First-principles data

Calculations on orthorhombic perovskite LaCrO3 (evaluated at temperature T = 300 K) with r2SCAN+U yield a lattice contribution to the thermal conductivity of 6.1 W/mK, an isotopically pure κ$_{ph}$ of 6.2 W/mK, a lattice thermal conductivity of a polycrystal with 100 nm grains of 3.9 W/mK, a lattice thermal diffusivity α$_{L}$ of 2.2 mm²/s, a C$_{V}$ per unit volume of 2.76 MJ/(m³ K) and an anharmonic phonon line width in % of frequency (heat-capacity-weighted average) of 1.9. As measured, LaCrO3 (Pnma) has a thermal conductivity of 0.04 W/(cm K) (perovskite). Calculations on double perovskite NiMnSc$_{2}$O$_{6}$ (evaluated at temperature T = 300 K) with r2SCAN+U yield a κ$_{L}$,a of 5.0 W/mK, a phonon thermal conductivity along b of 5.3 W/mK and a LTC along the c-axis of 4.6 W/mK. Calculations on CsPbPO4 (space group Pnma) (at 300 K) with DFT (r2SCAN) yield a lattice contribution to the thermal conductivity of 0.76 W/mK, an isotopically pure κ$_{ph}$ of 0.76 W/mK, a lattice thermal conductivity of a polycrystal with 100 nm grains of 0.70 W/mK, a lattice thermal diffusivity α$_{L}$ of 0.45 mm²/s and a C$_{V}$ per unit volume of 1.69 MJ/(m³ K). With DFT (r2SCAN), we obtain for monoclinic TiSn$_{9}$O$_{20}$ (space group C2/m) (evaluated at temperature T = 600 K) a lattice contribution to the thermal conductivity of 11 W/mK, an isotopically pure κ$_{ph}$ of 11 W/mK, a lattice thermal conductivity of a polycrystal with 100 nm grains of 7.7 W/mK, a lattice thermal diffusivity α$_{L}$ of 3.5 mm²/s, a C$_{V}$ per unit volume of 3.19 MJ/(m³ K) and an anharmonic phonon line width in % of frequency (heat-capacity-weighted average) of 2.3. With DFT (r2SCAN), we obtain for rhombohedral Sr$_{4}$RuO$_{6}$ (space group R$\bar{3}$c) (evaluated at temperature T = 300 K) a lattice contribution to the thermal conductivity of 4.3 W/mK, an isotopically pure κ$_{ph}$ of 4.3 W/mK, a lattice thermal conductivity of a polycrystal with 100 nm grains of 3.2 W/mK, a lattice thermal diffusivity α$_{L}$ of 1.8 mm²/s, a C$_{V}$ per unit volume of 2.37 MJ/(m³ K) and an anharmonic phonon line width in % of frequency (heat-capacity-weighted average) of 2.1. Calculations on monoclinic SiP$_{2}$O$_{7}$ (space group P2$_{1}$/c) (evaluated at temperature T = 300 K) with DFT (r2SCAN) yield a κ$_{L}$,a of 28 W/mK, a phonon thermal conductivity along b of 17 W/mK and a LTC along the c-axis of 22 W/mK. With DFT (r2SCAN), we obtain for GdLu3S6 (space group P21/m) (at 600 K) a κ$_{L}$,a of 1.2 W/mK, a phonon thermal conductivity along b of 2.1 W/mK and a LTC along the c-axis of 1.6 W/mK. Calculations on trigonal Cr$_{4}$V$_{2}$O$_{9}$ (space group P$\bar{3}$c1) (evaluated at temperature T = 300 K) with r2SCAN+U yield a κ$_{L}$,a of 20 W/mK, a phonon thermal conductivity along b of 20 W/mK and a LTC along the c-axis of 20 W/mK. Calculations on low quartz (SiO$_{2}$) (evaluated at temperature T = 300 K) with DFT (r2SCAN) yield a κ$_{L}$,a of 5.1 W/mK, a phonon thermal conductivity along b of 5.1 W/mK and a LTC along the c-axis of 9.1 W/mK. When SiO2 (P3221) is measured, the thermal conductivity is 6.2 W/(m K) (in the basal plane, 295 K, beam-offset frequency-domain thermoreflectance) and the thermal conductivity is 10.4 W/(m K) (α-quartz, single crystal, along c, 300 K). With DFT (r2SCAN), we obtain for orthorhombic Li$_{2}$SiO$_{3}$ (space group Cmc2$_{1}$) (evaluated at temperature T = 600 K) a lattice contribution to the thermal conductivity of 6.3 W/mK, an isotopically pure κ$_{ph}$ of 6.4 W/mK, a lattice thermal conductivity of a polycrystal with 100 nm grains of 5.1 W/mK, a lattice thermal diffusivity α$_{L}$ of 1.7 mm²/s, a C$_{V}$ per unit volume of 3.72 MJ/(m³ K) and an anharmonic phonon line width in % of frequency (heat-capacity-weighted average) of 3.5. Calculations on tetragonal ordered ZnTe$_{0.5}$S$_{0.5}$ (space group P$\bar{4}$m2) (evaluated at temperature T = 300 K) with DFT (r2SCAN) yield a κ$_{L}$,a of 14 W/mK, a phonon thermal conductivity along b of 14 W/mK and a LTC along the c-axis of 11 W/mK. With r2SCAN+rVV10, we obtain for orthorhombic ordered In$_{0.2}$Al$_{0.8}$Sb (space group Imm2) (evaluated at temperature T = 300 K) a κ$_{L}$,a of 24 W/mK, a phonon thermal conductivity along b of 16 W/mK and a LTC along the c-axis of 18 W/mK. With r2SCAN+U, we obtain for trigonal Ba$_{3}$CoSb$_{2}$O$_{9}$ (space group P$\bar{3}$m1) (evaluated at temperature T = 600 K) a κ$_{L}$,a of 2.6 W/mK, a phonon thermal conductivity along b of 2.6 W/mK and a LTC along the c-axis of 2.3 W/mK. Calculations on arsenopyrite-type RuSbTe (evaluated at temperature T = 600 K) with DFT (r2SCAN) yield a lattice contribution to the thermal conductivity of 8.6 W/mK, an isotopically pure κ$_{ph}$ of 8.8 W/mK, a lattice thermal conductivity of a polycrystal with 100 nm grains of 5.6 W/mK, a lattice thermal diffusivity α$_{L}$ of 4.7 mm²/s, a C$_{V}$ per unit volume of 1.83 MJ/(m³ K) and an anharmonic phonon line width in % of frequency (heat-capacity-weighted average) of 0.58. Calculations on KLuP2O7 (space group P21/c) (at 300 K) with DFT (r2SCAN) yield a phonon thermal conductivity along b of 0.83 W/mK and a LTC along the c-axis of 0.80 W/mK. With r2SCAN+U+rVV10, we obtain for trigonal NiMn$_{2}$O$_{8}$ (space group P$\bar{3}$) (evaluated at temperature T = 300 K) a κ$_{L}$,a of 3.9 W/mK, a phonon thermal conductivity along b of 3.9 W/mK and a LTC along the c-axis of 1.3 W/mK.